First-principles data

According to r2SCAN with HSE06 band edges, a native Hf interstitial in Hf3Y4O12 (space group P-1) (remark: further charges may be stable) has an unpaired-spin count for q = +4 of 0.00, an unpaired-spin count for q = +2 of 0.00 and an unpaired-spin count for q = +1 of 1. At the r2SCAN with HSE06 band edges level, F on O's site in Sr4CaO5 (space group I4/m) (site 2b at 0 0 0.5, in the growth that favours it most) (remark: further charges may be stable) shows an energy of defect formation with the Fermi level at the gap centre of -1.17 eV. Experimentally, Tl2GeS3 (P-1) has a band gap of 2.3 eV. At the HSE level, Tl2GeS3 (space group P-1) shows a calculated bandgap of 2.6 eV. According to HSE06 + SOC, holes in CaZnGe (space group P-6m2) has a peak relaxation-time-normalized power factor at room temperature of 1.5 ×10¹⁰ W/(m K² s) and a peak relaxation-time-normalized power factor at 600 K of 3.9 ×10¹⁰ W/(m K² s). According to GGA-PBEsol, the (010) surface of SrLaIr2Ge4 (space group Amm2) (6.6 Å film) has a surface energy of 1.2 J/m^2. At the r²SCAN level, Y2PoO2 (space group I4/mmm) shows a ΔE_hull of 0.0 meV/atom, an E_coh of 6.36 eV atom⁻¹, a crystal density of 7.01 g/cm3 and a ΔHf (incl. SOC) of -3.101 eV atom⁻¹. At the PBE0 level, Lu2S3 (space group R-3c) shows a net magnetization of 0.0 Bohr magnetons per atom. According to r2SCAN+rVV10 shifted to the HSE06 gap, SnThLi2Cl8 (space group P-1) has a direct optical absorption onset E_onset at 1 μm⁻¹ of 4.39 eV, a calculated absorption threshold measured from the band-gap energy of 0.12 eV, a direct optical absorption onset E_onset at 10 μm⁻¹ of 4.45 eV, a direct optical absorption coefficient α at λ = 589 nm of 0.00 per μm and a η_max of an ideal 0.5 μm thick solar cell (direct transitions only) of 0.0 %. According to vdW-DF-cx, Al3In2NiY3 (space group P-62m) has a density of electronic states g(E) within roughly 0.2 eV on either side of the Fermi level of 0.356 states/eV per atom. According to r2SCAN+rVV10, Ce(111) on Ti2N(101) (anti-rutile structure) has a work of separation of 3.03 J/m^2, a work of adhesion (capped at twice the metal surface energy) of 2.87 J/m^2, a wetting angle θ of 0 degrees and a film–substrate separation of 1.99 Å. According to r²SCAN, SnInTi4 (space group C2/m) has an Im ε_inter at ħω = 0.5 eV of 31, an Im ε_inter at ħω = 0.75 eV of 28, an Im ε_inter at ħω = 1 eV of 30, an Im ε_inter at ħω = 1.25 eV of 30, an Im ε_inter at ħω = 1.5 eV of 25 and an Im ε_inter at ħω = 2 eV of 22. According to r²SCAN, Pt2Au3 (space group R-3m) has a stiffness coefficient c11 of 280 GPa, a stiffness coefficient c12 of 161 GPa, a stiffness coefficient c13 of 162 GPa, a stiffness coefficient c33 of 261 GPa, a stiffness coefficient c44 of 26.1 GPa and a stiffness coefficient c14 of -10.2 GPa. According to r²SCAN, GaCdLiF6 (space group P-31c) has an incompressibility of 80 GPa. At the r²SCAN level, FeCa2N2 (space group Pnma) shows an energy separation to the next valence band of the same spin of 0.00 eV. At the r2SCAN+U level, Co2CaO4 (space group I41/a) shows a net magnetization of 0.0 Bohr magnetons per atom. According to r2SCAN+U, Mo2O13P3 (space group P-1) has a ΔE_hull of 0.0 meV/atom and a crystal density of 3.13 g/cm3. According to r²SCAN, Zr2CoAl8 (space group P4/mmm) has a calculated bandgap of 0.0 eV. At the r2SCAN+rVV10 level, ordered AlSeI0.5Cl0.5 (space group Cm) shows a ΔE_hull of 26 meV/atom, an E_coh of 3.73 eV atom⁻¹, a crystal density of 3.49 g/cm3 and a ΔHf (incl. SOC) of -1.111 eV atom⁻¹. At the r²SCAN level, cubic SrZrO3 (space group Pm-3m) shows a stiffness coefficient c11 of 342 GPa, a stiffness coefficient c12 of 78.6 GPa and a stiffness coefficient c44 of 79.7 GPa. At the HSE level, C18H17F3N2 (space group P-1) shows a calculated minimum vertical gap between the valence and conduction bands of 3.74 eV and a calculated fundamental gap including spin–orbit effects of 3.71 eV. In the lab, PdO (P42/mmc) shows a volume of 12.23 Å³/atom (diffraction). At the r²SCAN level, tetragonal PdO (space group P42/mmc) shows a mean atomic volume of 13 Å³ per atom. According to r2SCAN+rVV10, F-43m InP(100) on P63/mmc AgAlO2(10-10), fit 2 has a work of separation of 0.783 J/m^2, a smallest cross-interface atomic separation of 2.16 Å and an interface dipole (ID) of 0.138 eV. At the r²SCAN level, Co5Fe11 (space group P4/mmm) shows a formation energy from the elements of -0.2 eV atom⁻¹. At the r²SCAN level, CaSeO4 (space group I-4) shows a lowest zone-center optical phonon frequency (negative if imaginary) of 49.44 cm^-1. At the SevenNet-0 (machine-learned potential) level, PtRbO6Cl (space group P312) shows a mean atomic volume of 15 Å³ per atom. According to r²SCAN, RhBaRbH6 (space group F-43m) has an electron DOS mass mde of 1.9 m₀, a NC (300 K) of 6.4e+19 per cm³, an E_CB2 − E_CB1 of 1.80 eV, a hole effective mass of 24 m₀, a valence-band density-of-states effective mass of 35 m₀ and a hole effective density of states (Nv) at room temperature of 5.3e+21 per cm³. According to r²SCAN, Al3Pd4La2Ca (space group P-4m2) has a DOS at the Fermi level of 0.73 per eV per atom. Experimentally, unstrained La2O3 (P-3m1) has a band gap of 5.4 eV. At the GGA-PBEsol level, hexagonal lanthana (space group P-3m1) (sheared by +3.6% between the [0001] and [1-100] axes) shows a calculated bandgap of 3.7 eV. According to r²SCAN, Mo12P7 (space group P-6) has a Mo–P nearest-neighbor distance of 2.40 Å. At the r²SCAN level, a (001)-oriented lithium scandate surface (space group I41/amd) shows a surface ionization potential of 5.0 eV. Measurements on CuS2 (pyrite type, Pa-3) find a density of 4.24 g/cm³. According to r2SCAN+rVV10, copper disulfide (space group C2/m) has a crystal density of 4.31 g/cm3, an energy relative to the most stable decomposition products of 23 meV/atom, an E_coh of 3.62 eV atom⁻¹ and a N(EF) of 0.42 per eV per atom. According to r2SCAN+rVV10, PuHo3Tl4S8 (space group R-3m) has a mean atomic volume of 26 Å³ per atom.